| Compound | Space group | Theory | Volume per atom [Å3/atom] | experiment |
|---|---|---|---|---|
| Co1 F3 | C222, orthorhombic | r2SCAN+U | 13.8 | Co1 F3 (R-3c): volume = 12.09 Å³/atom (diffraction) |
| Ga2 La1 Pd2 Y1 | P3̄m1, trigonal | r²SCAN | 21.3 | - |
| Cu5Al3 | Cmmm | r²SCAN | 12.5 | - |
| Co2 Li1 P2 | I4/mmm, tetragonal | HSE | 12.0 | - |
| Cs3 F8 Po1 | I4̄2m, tetragonal | r²SCAN | 20.6 | - |
| Y2MgAg | Fm-3m | r²SCAN | 25.6 | - |
| 9R-ZnS | R3m, rhombohedral | WC | 19.6 | ZnS (10-layer polytype, P63mc): volume = 19.76 Å³/atom (diffraction) |
| Au1 Mg1 Si2 Sr1 | I4̄m2, tetragonal | r²SCAN | 20.5 | - |